Calculated properties

r2SCAN predicts that Na₃Au(S₂O₃)₂·2H₂O (space group P2₁/c, no. 14) has an E_hull of 49 meV per atom, a cohesive energy of the solid of 3.84 eV per atom, a ρ of 3.15 g cm⁻³ and a ΔEf with SOC of -1.309 eV per atom. When it is measured, the density is 3.09 g/cm³ (298 K). r²SCAN+rVV10 with HSE06 band edges predicts that Cl on Se's site in Bi4(P2Se6)3 (space group P-1) (site 2i at 0.17 0.78 0.3, in the growth that favours it most) has a formation energy at the VBM for charge state +1 of -0.54 eV and a formation energy at the VBM for charge state -1 of 2.35 eV. r2SCAN gives La3ScAl8 (space group R3m) a bulk elastic modulus of 74 GPa. r²SCAN+U predicts that K₂Mn₂O₁₅Si₄Zn₄ (space group Imm2, no. 44) has an atomic volume of 14 A^3/atom. As measured, it has a volume of 13.65 Å³/atom (diffraction). r²SCAN+rVV10 gives 1T-platinum disulphide (at 600 kelvin) a lattice thermal conductivity (κl) along [100] of 59 W/(m K), a LTC along the b-axis of 59 W/(m K) and a lattice thermal conductivity κl in the c direction of 2.8 W/(m K). r²SCAN+U predicts that the cesium cerium chloride Cs₅Ce₂Cl₁₂ (space group C2/m, no. 12) has a mean net atomic charge of Cs from Bader analysis of 0.88 e, a mean net atomic charge of Ce from Bader analysis of 2.23 e and a mean net atomic charge of Cl from Bader analysis of -0.74 e. r²SCAN+rVV10 predicts that AsBa₂InTe₅ (space group Cmc2₁, no. 36) has an E_hull of 26 meV per atom, a cohesive energy of the solid of 3.58 eV per atom, a ρ of 5.78 g cm⁻³ and a ΔEf with SOC of -1.059 eV per atom. r²SCAN+U+rVV10 predicts that CrF₆Hg₃O₂ (space group C2/m, no. 12) has a m*_DOS,h of 9.3 m₀, a hole effective density of states (Nv) at 300 K of 7.1e+20 cm⁻³ and a VB1–VB2 splitting in the spin channel of the VBM of 0.05 eV. r²SCAN and r²SCAN+rVV10 gives the strontium lanthanum copper telluride SrLaCuTe₃ (space group Cmcm, no. 63) a highest infrared-active longitudinal optical mode frequency of 175 cm⁻¹. r2SCAN predicts that the strontium zinc silicide SrZnSi (space group P6₃/mmc, no. 194) has a reflectance at 450 nm of 29 %, a reflectance at 550 nm of 48 %, a reflectance at 633 nm of 49 % and a reflectance at 650 nm of 49 %. r2SCAN predicts that intermetallic PtHg₄ (space group Im3̄m, no. 229) has a reflectance at 450 nm of 50 %, a reflectance at 550 nm of 63 %, a reflectance at 633 nm of 66 % and a reflectance at 650 nm of 66 %. HSE06 with spin–orbit coupling gives holes in pyrite-type PtP2 (space group Pa-3) a thermoelectric power at 900 K and a carrier density of 1e+18 cm⁻³ of 677 uV/K, a thermoelectric power at 900 K and a carrier density of 1e+19 cm⁻³ of 479 uV/K, a thermoelectric power at 900 K and a carrier density of 1e+20 cm⁻³ of 284 uV/K and a thermoelectric power at 900 K and a carrier density of 1e+21 cm⁻³ of 113 uV/K. r2SCAN predicts that intermetallic HfNiPtGa (space group F4̄3m, no. 216) has an imaginary dielectric function ε2 (interband only) at 3 eV of 13 and an imaginary dielectric function ε2 (interband only) at 5 eV of 13. HSE06+D3 gives C₆HF₂N₃O₆ (space group C2, no. 5) (1.5 GPa) an electron band mass of 2.18 m₀. PET-MAD-S 1.6 (machine-learned potential) gives K₂Li₂SeTe (space group P4mm, no. 99) a ΔEf of -1.3 eV per atom. PBEsol+DMFT at 600 K with a fixed double counting, paramagnetic gives intermetallic Ni₃Pd₅Cu₄ (space group P4/mmm, no. 123) (double counting: fixed, bands: pbesol, kelvin: 600) a computed paramagnetic-phase band gap from dynamical mean-field theory of 0.0 eV, a DMFT mass enhancement 1/Z of 2.14, a DMFT-calculated electronic heat capacity coefficient per f.u. of 82.2 mJ/(mol K²), a maximum persistent local magnetic moment along one axis in the paramagnetic state (DMFT) of 0.57 μB and a largest instantaneous local magnetic moment along one axis from DMFT of 1.07 μB.